| Formula | Space group | Case | measured | Method | Result |
|---|---|---|---|---|---|
| ordered Rb0.2Li0.8F | I41/amd, #141 | compare: mixture | - | DFT (LDA) | volume in LDA 10.10 Å³ per atom; formation energy in LDA -3.067 eV per atom |
| SrPdH3 | Pm-3m | compare: elements | - | DFT (LDA) | volume in LDA 10.61 Å³ per atom; formation energy in LDA -0.713 eV per atom |
| NiOs2Ir2 | I4/mmm | compare: elements | - | DFT (LDA) | volume in LDA 13.09 Å³ per atom; formation energy in LDA 0.047 eV per atom; largest moment on an atom in LDA 0.00 μB |
| Sr2ZrTiO6 | I4/m, #87 | compare: mixture | - | DFT (LDA) | volume in LDA 12.36 Å³ per atom; formation energy in LDA -3.587 eV per atom |
| LiBPO4F | P21, #4 | compare: mixture | - | DFT (LDA) | volume in LDA 10.87 Å³ per atom; formation energy in LDA -2.749 eV per atom |
| LiFeSi2O6 | P21 | compare: structure | LiFeSi2O6 (C2/c): volume 10.40 Å³/atom (diffraction) | DFT (LDA) | volume in LDA 25.29 Å³ per atom; formation energy in LDA -2.460 eV per atom; largest moment on an atom in LDA 3.47 μB |
| SrUTi2O6 | Pmn21 | compare: mixture | - | DFT (LDA) | volume in LDA 11.36 Å³ per atom; formation energy in LDA -3.320 eV per atom; largest moment on an atom in LDA 1.69 μB |